First-principles data

Crystal; Symmetry; Functional; Remark; Result; experiment
MnFeHfN3; P63mc; r²SCAN; -; "highest magnetic moment on any atom 3.52 μB; volume magnetization μ0M 0.00 T"; -
cubic Al2FeSc6; Fm-3m; r²SCAN; -; "highest magnetic moment on any atom 0.27 μB; volume magnetization μ0M 0.06 T; absolute DOS spin polarization at EF 17 %"; -
monoclinic RuScAg2O5; P2_1/c; r²SCAN; -; "highest magnetic moment on any atom 1.39 μB; volume magnetization μ0M 0.00 T; energy of the lowest non-ferromagnetic order relative to the ferromagnetic state -54 meV per magnetic atom"; -
NiPd3Cu2; Cmmm; GGA-PBEsol; -; "highest magnetic moment on any atom 0.80 μB; volume magnetization μ0M 0.19 T; absolute DOS spin polarization at EF 57 %; energy of the lowest non-ferromagnetic order relative to the ferromagnetic state 11 meV per magnetic atom"; -
zinc-blende manganese monoxide; -; r²SCAN+U; -; "highest magnetic moment on any atom 3.99 μB; volume magnetization μ0M 0.00 T; energy of the lowest non-ferromagnetic order relative to the ferromagnetic state -178 meV per magnetic atom"; MnO (rock-salt, Fm-3m): ordered moment = 4.7 μB (for Mn)
cubic GaRuMo6; Pm-3; r²SCAN; -; "highest magnetic moment on any atom 0.43 μB; volume magnetization μ0M 0.10 T; absolute DOS spin polarization at EF 6 %; energy of the lowest non-ferromagnetic order relative to the ferromagnetic state 16 meV per magnetic atom"; -
cubic europium titanium oxide; -; r²SCAN; the magnetic order is undecided; "highest magnetic moment on any atom 6.66 μB; volume magnetization μ0M 0.00 T; energy of the lowest non-ferromagnetic order relative to the ferromagnetic state -4 meV per magnetic atom"; EuTiO3 (perovskite, slightly tetragonal at low temperature, I4/mcm): saturation moment per atom = 1.346 μB (powder, SQUID magnetometry)
rhombohedral Ni3Ce; R-3m; r²SCAN+rVV10; the magnetic order is undecided; "highest magnetic moment on any atom 0.16 μB; volume magnetization μ0M 0.02 T; absolute DOS spin polarization at EF 17 %; energy of the lowest non-ferromagnetic order relative to the ferromagnetic state 0.0 meV per magnetic atom"; -
hexagonal SnCo; P6/mmm; r²SCAN; -; "highest magnetic moment on any atom 1.11 μB; volume magnetization μ0M 0.00 T; absolute DOS spin polarization at EF 0.00 %; energy of the lowest non-ferromagnetic order relative to the ferromagnetic state -27 meV per magnetic atom"; -
tetragonal Al4Ru2FeSi; P4/mmm; r²SCAN; -; "highest magnetic moment on any atom 0.93 μB; volume magnetization μ0M 0.00 T; absolute DOS spin polarization at EF 0.00 %; energy of the lowest non-ferromagnetic order relative to the ferromagnetic state -18 meV per magnetic atom"; -
rhombohedral Sn2K5; R-3m; r²SCAN+rVV10; the magnetic order is undecided; "highest magnetic moment on any atom 0.07 μB; volume magnetization μ0M 0.03 T; absolute DOS spin polarization at EF 4 %"; -
monoclinic V2BaSb2; P2_1/m; r²SCAN; the magnetic order is undecided; "highest magnetic moment on any atom 1.67 μB; volume magnetization μ0M 0.07 T; absolute DOS spin polarization at EF 58 %"; -
rhombohedral Sc4N3; R-3m; r²SCAN; -; "highest magnetic moment on any atom 0.11 μB; volume magnetization μ0M 0.00 T; absolute DOS spin polarization at EF 0.00 %; energy of the lowest non-ferromagnetic order relative to the ferromagnetic state -30 meV per magnetic atom"; -
Sr6Co4O13; Cmmm; r²SCAN; -; "highest magnetic moment on any atom 2.86 μB; volume magnetization μ0M 0.00 T; energy of the lowest non-ferromagnetic order relative to the ferromagnetic state -37 meV per magnetic atom"; -
trigonal HfCrAsO6; P-31c; r²SCAN+U; -; "highest magnetic moment on any atom 2.40 μB; volume magnetization μ0M 0.00 T; energy of the lowest non-ferromagnetic order relative to the ferromagnetic state -7 meV per magnetic atom"; -
monoclinic Co4Mg3Ge3; Cm; r²SCAN; the magnetic order is undecided; "highest magnetic moment on any atom 1.71 μB; volume magnetization μ0M 0.05 T; absolute DOS spin polarization at EF 8 %; energy of the lowest non-ferromagnetic order relative to the ferromagnetic state -6 meV per magnetic atom"; -
L12 InLa3; Pm-3m; r²SCAN; the magnetic order is undecided; "highest magnetic moment on any atom 0.20 μB; volume magnetization μ0M 0.08 T; absolute DOS spin polarization at EF 16 %; energy of the lowest non-ferromagnetic order relative to the ferromagnetic state 1 meV per magnetic atom"; -
tetragonal CrBiO4; I4_1md; r²SCAN+U; -; "highest magnetic moment on any atom 2.39 μB; volume magnetization μ0M 0.00 T; energy of the lowest non-ferromagnetic order relative to the ferromagnetic state -18 meV per magnetic atom"; -
orthorhombic Ti4CaO6; Cmcm; r²SCAN; -; "highest magnetic moment on any atom 0.40 μB; volume magnetization μ0M 0.00 T; absolute DOS spin polarization at EF 0.00 %; energy of the lowest non-ferromagnetic order relative to the ferromagnetic state -11 meV per magnetic atom"; -
rhombohedral VScN2; R-3m; r²SCAN; -; "highest magnetic moment on any atom 1.18 μB; volume magnetization μ0M 0.00 T; absolute DOS spin polarization at EF 0.00 %; energy of the lowest non-ferromagnetic order relative to the ferromagnetic state -111 meV per magnetic atom"; -
rhombohedral Al4Pt2V; R-3m; r²SCAN; -; "highest magnetic moment on any atom 2.15 μB; volume magnetization μ0M 0.27 T; absolute DOS spin polarization at EF 33 %; energy of the lowest non-ferromagnetic order relative to the ferromagnetic state 21.1 meV per magnetic atom"; -
WMo3O6; P1; r²SCAN+U; the magnetic order is undecided; "highest magnetic moment on any atom 1.68 μB; volume magnetization μ0M 0.00 T; energy of the lowest non-ferromagnetic order relative to the ferromagnetic state -159 meV per magnetic atom"; -
monoclinic Ti3MgO4; Cm; r²SCAN+U; the magnetic order is undecided; "highest magnetic moment on any atom 0.86 μB; volume magnetization μ0M 0.05 T; absolute DOS spin polarization at EF 33 %"; -
tetragonal NiSrBa3O5; P4/nmm; r²SCAN+U; -; "highest magnetic moment on any atom 1.62 μB; volume magnetization μ0M 0.00 T; energy of the lowest non-ferromagnetic order relative to the ferromagnetic state -17 meV per magnetic atom"; -
triclinic WTaO5; P-1; r²SCAN+U; -; "highest magnetic moment on any atom 0.40 μB; volume magnetization μ0M 0.00 T; energy of the lowest non-ferromagnetic order relative to the ferromagnetic state -26 meV per magnetic atom"; -
hexagonal BiPdSc; P6_3/mmc; r²SCAN; the magnetic order is undecided; "highest magnetic moment on any atom 0.35 μB; volume magnetization μ0M 0.10 T; absolute DOS spin polarization at EF 6 %; energy of the lowest non-ferromagnetic order relative to the ferromagnetic state 2.3 meV per magnetic atom"; -
Cs24Cr7O25(SeO3); P1; HSE; the magnetic order is undecided; "highest magnetic moment on any atom 1.49 μB; volume magnetization μ0M 0.02 T; energy of the lowest non-ferromagnetic order relative to the ferromagnetic state -27 meV per magnetic atom"; -
tetragonal NiFe4; I4/m; r²SCAN; -; "highest magnetic moment on any atom 2.88 μB; volume magnetization μ0M 2.40 T; absolute DOS spin polarization at EF 56 %; energy of the lowest non-ferromagnetic order relative to the ferromagnetic state 198 meV per magnetic atom"; Fe0.8Ni0.2 (alloy): saturation moment per atom = 2.22 μB
rhombohedral RuNaO3; R-3; r²SCAN; -; "highest magnetic moment on any atom 1.40 μB; volume magnetization μ0M 0.00 T; energy of the lowest non-ferromagnetic order relative to the ferromagnetic state -208 meV per magnetic atom"; -
orthorhombic CuBF5; P2_12_12_1; r²SCAN+U+rVV10; -; "highest magnetic moment on any atom 0.80 μB; volume magnetization μ0M 0.00 T; energy of the lowest non-ferromagnetic order relative to the ferromagnetic state -17.5 meV per magnetic atom"; -
orthorhombic VMnO4; Cmcm; r²SCAN; -; "highest magnetic moment on any atom 3.16 μB; volume magnetization μ0M 0.00 T; energy of the lowest non-ferromagnetic order relative to the ferromagnetic state -15 meV per magnetic atom"; -
monoclinic VCrF8; P2_1/c; r²SCAN+U; -; "highest magnetic moment on any atom 2.37 μB; volume magnetization μ0M 0.00 T; energy of the lowest non-ferromagnetic order relative to the ferromagnetic state -8 meV per magnetic atom"; -